Calculated properties

Task: estimate the r2SCAN, of the electrons alone, at long wavelengths result for Rb2GeIBr3 (Cm).
Answer: optical index n 2.024 and Δn 0.237

Task: estimate the r²SCAN result for Mg2CuAl3 (P63/mmc).
Answer: net spin moment 0.00 μB/atom

Experiment gives YbTaO4 (P2/c) a saturation moment per atom of 0.249 μB (M' monoclinic, powder, isothermal magnetization up to 14 T).
Q: What does r²SCAN give for M'-ytterbium tantalate (remark: the magnetic order is undecided)?
A: The maximum local magnetic moment is 0.94 μ_B, the magnetization is 0.16 T and the energy of the lowest non-ferromagnetic order relative to the ferromagnetic state is 0.0 meV per magnetic atom.

As measured, RbAlO2 (Fd-3m) has a volume of 15.47 Å³/atom (diffraction).
Q: What does GGA-PBE give for RbAlO2 (rubidium aluminate) (I-42d)?
A: The volume per atom is 16.0 Å^3/atom.

Q: What does r2SCAN+rVV10, harmonic give for KAlSiO4 (R-3m)?
A: The lowest Γ-point optical phonon frequency (r2SCAN, negative if imaginary) is 95 cm^-1, the r2SCAN maximum zone-center phonon frequency without the nonanalytic correction is 1185 cm^-1, the lowest wavenumber of the cell-doubling phonons calculated with r2SCAN (negative if imaginary) is 41 cm^-1, the largest-magnitude imaginary frequency in the r2SCAN phonon spectrum (shown as negative, 0 if none) is 0 cm^-1, the highest phonon frequency calculated with r2SCAN is 1262 cm^-1 and the average phonon frequency (r2SCAN) is 464 cm^-1.

Q: What does MACE-MPA-0 (machine-learned potential) give for TiNb2N3 (Immm) (-2% uniaxial strain parallel to [001])?
A: The E_strained − E_unstrained is 2.275 meV per atom and the longitudinal stress in uniaxial tension (+) or compression (−) is -3.481 GPa.

Q: What does r²SCAN give for Li3MnSb2 (P42/nmc)?
A: The net spin moment is 0.67 μB/atom.

Q: What does GGA-PBE give for Sc3Al6Si2 (C2/m)?
A: The calculated band gap is 0.00 eV.

Task: estimate the r2SCAN+rVV10 result for RbTaReO6 (Imma).
Answer: crystal density 6.70 g/cm^3, cohesive energy 6.21 eV per atom and density of states at the Fermi level 0.08 per eV per atom

Q: What does r²SCAN give for SnSi7 (I-42m) (on the lattice of GeSi7)?
A: The mean NN distance is 2.336 Å and the Sn-site bond length averaged over the 4 nearest neighbours is 2.515 Å.

Q: What does rigid-ion Morse (force field) give for ordered Mg0.8Zn0.2O (R-3m)?
A: The GH is 103.0 GPa, the VRH-averaged elastic modulus E is 257.8 GPa, the second-order elastic constant C11 is 312.4 GPa, the second-order elastic constant C12 is 104.8 GPa, the second-order elastic constant C13 is 100.0 GPa and the second-order elastic constant C33 is 317.4 GPa.

Task: estimate the r2SCAN+D4 result for (SClF2)(AsF6) (P21).
Answer: calculated band gap 5.41 eV

Q: What does GGA-PBE give for CePd3Ga2 (P6/mmm)?
A: The maximum local magnetic moment is 1.01 μ_B, the magnetization is 0.12 T and the modulus of the electron spin polarization P(EF) is 76 %.

Task: estimate the r²SCAN result for Y2FeCo3 (R-3m).
Answer: maximum local magnetic moment 2.67 μ_B, magnetization 0.62 T, modulus of the electron spin polarization P(EF) 55 % and energy of the lowest non-ferromagnetic order relative to the ferromagnetic state 105 meV per magnetic atom

Task: estimate the r²SCAN result for LiBiSe2 (R-3m).
Answer: r2SCAN high-frequency relative permittivity 10.59

Experimentally, Ag2ZnSiS4 (Pc) has an optical gap of 3.28 eV (at an unstated temperature, by diffuse reflectance spectroscopy).
Q: What does HSE give for Ag2ZnSiS4 (Pc)?
A: The calculated smallest valence-to-conduction band separation at the same k-point is 3.07 eV.

Q: What does GGA-PBE give for PtAgCu3 (R3m)?
A: The a-axis length is 2.735 Å, the lattice constant c is 32.52 Å, the crystal density is 11.68 g/cm^3, the mean NN distance is 2.602 Å and the shortest nearest-neighbor distance is 2.535 Å.

Task: estimate the GGA-PBEsol result for BeZnSeTe (R3m) (+2% uniaxial strain parallel to [0001]).
Answer: calculated Eg^dir 1.361 eV

Task: estimate the GGA-PBEsol result for Au substituting for Ru in TaRu3 (Pm-3m) (1 in 24).
Answer: mean density of states in a window of roughly ±0.4 eV centred on EF 1.054 states/eV per atom

Task: estimate the r2SCAN+rVV10 result for LiBaSb (P63/mmc).
Answer: calculated band gap 1.04 eV

Measurements on unstrained Ta (Im-3m) find a plasma energy of 7.2 eV (295 K, Drude fit) and a plasma energy of 6.2 eV.
Q: What does r²SCAN give for Ta (Im-3m) (-0.5% biaxial strain in the (001) plane)?
A: The mean density of states in a window of roughly ±0.2 eV centred on EF is 1.247 states/eV per atom, the mean magnitude of the group velocity on the Fermi surface is 6.218 10⁵ m/s, the free-carrier plasma energy averaged over all directions is 8.901 eV, the intraband plasma frequency ωp (E ∥ ab) is 8.945 eV, the free-carrier plasma energy in the c direction is 8.813 eV and the product of resistivity and electron mean free path, averaged over directions is 4.311 10⁻¹⁶ Ω m².

Q: What does r²SCAN give for HfFe2P2 (Pnma)?
A: The volume per atom is 12.4 Å^3/atom.

As measured, Ag2HgS2 (P21/c) has a density of 7.85 g/cm³ (imiterite).
Task: estimate the r2SCAN+rVV10 result for Ag2HgS2 (P21/c).
Answer: crystal density 6.95 g/cm^3, E_compound − E_competing phases 52 meV per atom and cohesive energy 2.76 eV per atom

Task: estimate the GGA-PBE result for LiIrBeSi (F-43m).
Answer: formation energy -0.50 eV per atom